{"compound": "CdBeO2 (cadmium beryllium oxide)", "space_group": "Pna2_1", "method": "r2SCAN", "remark": "signs depend on the cell's orientation", "r33 (electronic contribution) [pm/V]": 1.11, "r13 (electronic contribution) [pm/V]": -1.21, "r51 (electronic contribution) [pm/V]": -1.14, "r23 (electronic contribution) [pm/V]": -0.03, "r42 (electronic contribution) [pm/V]": -0.03}
{"compound": "Y2CoAl4Ge2 (yttrium cobalt aluminum germanide)", "space_group": "I4/mmm", "method": "r2SCAN", "R at λ = 450 nm [%]": 44, "R at λ = 550 nm [%]": 43, "R at λ = 633 nm [%]": 47, "R at λ = 650 nm [%]": 47}
{"compound": "HfZrN2 (hafnium zirconium nitride)", "space_group": "P6_3/mmc", "method": "r2SCAN", "bare intraband plasma frequency ħω_p [eV]": 1.69, "smallest principal Drude plasma energy ħω_p [eV]": 1.31, "energy of the lowest-lying plasmon [eV]": 3.18, "interband absorption edge [eV]": 0.40, "transparency window width above the plasmon energy [eV]": 0.00, "localized surface plasmon resonance quality factor −ε1/ε2 at 633 nm": 0.02}
{"compound": "PdTi3O8 (palladium titanium oxide)", "space_group": "Pmmm", "method": "HSE06", "calculated Eg^dir [eV]": 1.07, "calculated band gap including spin-orbit coupling [eV]": 1.09, "calculated density [g/cm3]": 5.07, "ΔE vs. competing phases [meV atom⁻¹]": 67}
{"compound": "scheelite-type ZnCaF4", "method": "r2SCAN", "largest ωLO among the polar modes [1/cm]": 523}
{"compound": "Au-Sn-Bi compound Au3SnBi3", "space_group": "R-3", "method": "PBEsol", "formation energy [eV atom⁻¹]": -0.02}
{"compound": "Ni6IrCu", "space_group": "P4/mmm", "method": "r2SCAN", "modulus of the Ni atomic spin moment with SO coupling [μB]": 0.80, "modulus of the Ir atomic spin moment with SO coupling [μB]": 0.85, "net spin magnetisation including spin-orbit coupling [μB per formula unit]": 5.25}
{"compound": "zinc telluride", "space_group": "P6_3mc", "method": "r2SCAN+rVV10", "formation energy [eV atom⁻¹]": -0.53, "lab value": "ZnTe (F-43m): formation enthalpy = -119 kJ/mol (at 298 K)"}
{"compound": "film of NiP3 on InAs(110)", "method": "r2SCAN with HSE06 band edges", "remark": "this method failed its lab check", "electron Schottky barrier [eV]": -0.34, "hole Schottky barrier [eV]": 0.59}
{"compound": "Nb2MoS8 (niobium molybdenum sulfide)", "space_group": "C2/m", "method": "PBEsol", "formation energy [eV atom⁻¹]": -0.43}
{"compound": "TaAlGe (tantalum aluminum germanide)", "space_group": "Fdd2", "method": "r2SCAN", "mean atomic volume [A^3/atom]": 16.0}
{"compound": "Ti-Nb-Pt compound Ti5NbPt2", "space_group": "P-4m2", "method": "r2SCAN", "calculated density [g/cm3]": 9.29}
{"compound": "La-Ga-Al compound LaGaAl", "space_group": "Pnma", "method": "r2SCAN", "imaginary dielectric function ε2 (interband only) at 0.5 eV": 59, "imaginary dielectric function ε2 (interband only) at 0.75 eV": 45, "imaginary dielectric function ε2 (interband only) at 1 eV": 32, "imaginary dielectric function ε2 (interband only) at 1.25 eV": 31, "imaginary dielectric function ε2 (interband only) at 1.5 eV": 31, "imaginary dielectric function ε2 (interband only) at 2 eV": 22}
{"compound": "Fe-Rh-Ir compound FeRhIr4", "space_group": "Pmmm", "method": "r2SCAN", "fractional change in magnetic moment per fractional change in volume": 0.95, "bulk modulus (K) [GPa]": 312}
{"compound": "Pm6ReO12 (promethium rhenium oxide)", "space_group": "R-3", "method": "r2SCAN", "remark": "4f levels left out", "energy above hull (E_hull) [meV atom⁻¹]": 8, "calculated density [g/cm3]": 7.36, "net magnetic moment excluding 4f moments [μB per formula unit]": 1, "heat of formation with spin-orbit effects included [eV atom⁻¹]": -3.313}
{"compound": "ZrV3O9 (zirconium vanadium oxide)", "space_group": "Cc", "method": "r2SCAN+U", "average on-site force constant of Zr [N/m]": 283, "average on-site force constant of V [N/m]": 694, "average on-site force constant of O [N/m]": 227}
{"compound": "Ba2BeSb2 (barium beryllium antimonide)", "space_group": "Ibam", "method": "r2SCAN+rVV10", "size of the Be NMR quadrupolar coupling CQ [MHz]": 0.058, "highest Be NQR frequency [MHz]": 0.029, "zz component of the Sb electric-field-gradient tensor in its principal axis system [×10²¹ V/m²]": -11.0, "electric field gradient asymmetry η at the antimony nucleus": 0.18, "size of the Sb NMR quadrupolar coupling CQ [MHz]": 144, "highest Sb NQR frequency [MHz]": 43.0}
{"compound": "InLi2SbS4", "space_group": "P2/m", "method": "r2SCAN", "energy above hull (E_hull) [meV atom⁻¹]": 60, "cohesive energy per atom [eV atom⁻¹]": 3.39, "calculated density [g/cm3]": 4.01, "heat of formation with spin-orbit effects included [eV atom⁻¹]": -0.896}
{"compound": "Sc-Ag-Ga compound Sc4AgGa3", "space_group": "P4/mmm", "method": "r2SCAN", "elastic stiffness C11 [GPa]": 157, "elastic stiffness C12 [GPa]": 27.2, "elastic stiffness C13 [GPa]": 75.3, "elastic stiffness C33 [GPa]": 113, "elastic stiffness C44 [GPa]": 69.9, "elastic stiffness C66 [GPa]": 23.1}
{"compound": "Zr-Co-Cu compound Zr4Co3Cu", "space_group": "Pmm2", "method": "r2SCAN", "mean atomic volume [A^3/atom]": 16.6}
{"compound": "Ca-Pd-Au-Zn compound Ca2PdAu3Zn4", "space_group": "P-4m2", "method": "r2SCAN", "Re(ε) at 633 nm": -13, "absorptive part ε2 of the complex permittivity for 633 nm light": 12}
{"compound": "W-Mo compound W7Mo", "space_group": "R-3m", "method": "r2SCAN", "calculated density [g/cm3]": 18.08, "ΔE vs. competing phases [meV atom⁻¹]": -1, "cohesive energy per atom [eV atom⁻¹]": 7.68, "density of states at the Fermi level [per eV per atom]": 0.37}
{"compound": "barium peroxide", "space_group": "Cmce", "system": "mobile holes (h⁺)", "method": "HSE06 + spin-orbit coupling", "remark": "The holes are so heavy that they may hop rather than move in bands, which the calculation assumes", "Seebeck coefficient at 300 K and a carrier concentration of 1e+18 cm⁻³ [uV/K]": 711, "Seebeck coefficient at 300 K and a carrier concentration of 1e+19 cm⁻³ [uV/K]": 513, "Seebeck coefficient at 300 K and a carrier concentration of 1e+20 cm⁻³ [uV/K]": 315, "Seebeck coefficient at 300 K and a carrier concentration of 1e+21 cm⁻³ [uV/K]": 119}
{"compound": "film of monoclinic MoO2(10-1) on AlGaN2(100) [wurtzite (11-20)]", "method": "r2SCAN+rVV10", "remark": "this method failed a lab check: work of separation", "work per unit area to separate the interface into two free surfaces [J/m^2]": 2.18}
{"compound": "ZrHfSi2C4", "space_group": "P3m1", "system": "biaxially strained by +3% in the (0001) plane", "method": "HSE06", "E_onset (α = 10 μm⁻¹) [eV]": 1.790, "reflectivity at 589 nm [%]": 36.87, "real part of the complex refractive index at 589 nm": 3.494, "extinction coefficient at 589 nm": 1.394, "real part of the complex refractive index at 193 nm": 2.719, "extinction coefficient at 193 nm": 2.309}
{"compound": "film of Ni2B(110) on MoO3(100)", "method": "r2SCAN+rVV10", "shortest interfacial contact distance [Å]": 1.90, "interfacial dipole [eV]": -1.81}
{"compound": "Fe-Rh compound Fe3Rh5", "space_group": "Cmmm", "method": "r2SCAN", "N_3d(EF) of Fe in states/(eV·Fe atom)": 0.31, "N_4d(EF) of Rh in states/(eV·Rh atom)": 0.71}
{"compound": "Pd8Au2P", "space_group": "Immm", "method": "r2SCAN", "maximum ρλ over the transport axes [×10⁻¹⁶ Ω m²]": 20.7}
{"compound": "MoLa2Te3O12", "space_group": "Pnma", "method": "r2SCAN", "static k value": 12.1}
{"compound": "cesium tetrafluoroantimonate(III)", "space_group": "Pbam", "method": "r2SCAN shifted to the HSE06 gap", "zero-frequency electronic refractive index": 1.61, "ion-clamped dielectric constant": 2.60, "real part of the complex refractive index at 589 nm": 1.63, "optical anisotropy Δn in the long-wavelength limit": 0.043, "birefringence at 589 nm": 0.048, "Abbe number": 38}
{"compound": "In2Ba4Te2S5", "space_group": "P4/mbm", "method": "r2SCAN+rVV10", "energy above hull (E_hull) [meV atom⁻¹]": 0.0, "cohesive energy per atom [eV atom⁻¹]": 4.46, "calculated density [g/cm3]": 5.13, "heat of formation with spin-orbit effects included [eV atom⁻¹]": -1.796}
{"compound": "K4Mo2O6S2·3H2O", "space_group": "C2/c", "method": "r2SCAN", "elastic stiffness C46 [GPa]": 0.4}